crystal	symmetry	system	method	atomic volume [Å^3/atom]	measured
rock-salt PbSe	Fm-3m	at 8 GPa	DFT-PBEsol	25	PbSe (Fm-3m) at ambient pressure: volume = 28.67 Å³/atom (298 K, diffraction)
NiAs-type molybdenum mononitride	-	NSP calculation	DFT-r2SCAN	10	MoN (P63mc): volume = 10.01 Å³/atom (diffraction)
cubic boron monoarsenide	-	(001) in-plane biaxial strain of +1.5%	DFT-PBE	14	unstrained BAs (F-43m): volume = 13.63 Å³/atom (diffraction)
K2PtS2	Immm	-	r2SCAN+rVV10	24	volume = 23.82 Å³/atom (diffraction)
SrHBr (strontium hydride bromide)	P4/nmm	-	PET-OMAD-S (machine-learned potential)	21	volume = 21.99 Å³/atom (diffraction)
Ba2PdTe	R-3m	-	r2SCAN+rVV10	38	-
SrAlSiH	P3m1	(0001) in-plane biaxial strain of -2.25%	PET-OMat-S (machine-learned potential)	19	-
ordered Mg0.75Zn0.25O	Pm-3m	(001) in-plane biaxial strain of -2%	rigid-ion Morse (force field)	9	-
TlInS2 (thallium indium sulfide)	I4/mcm	-	DFT-PBEsol	25	TlInS2 (P63/mmc): volume = 23.63 Å³/atom (diffraction)
CsZnAs	Imma	-	DFT-r2SCAN	35	-
Y3PdGe2	Pnma	-	DFT-r2SCAN	23	-
LuZr2Ga3	Cmcm	-	DFT-r2SCAN	20	-
Y3UN4	Pm-3m	-	DFT-r2SCAN	15	-
NiTeO4	P21212	-	r2SCAN+U	11	-
ordered Hf0.5Zr0.5O2	P-4m2	-	DFT-PBEsol	11	-
LaZn3	Cmcm	-	DFT-PBE	21	-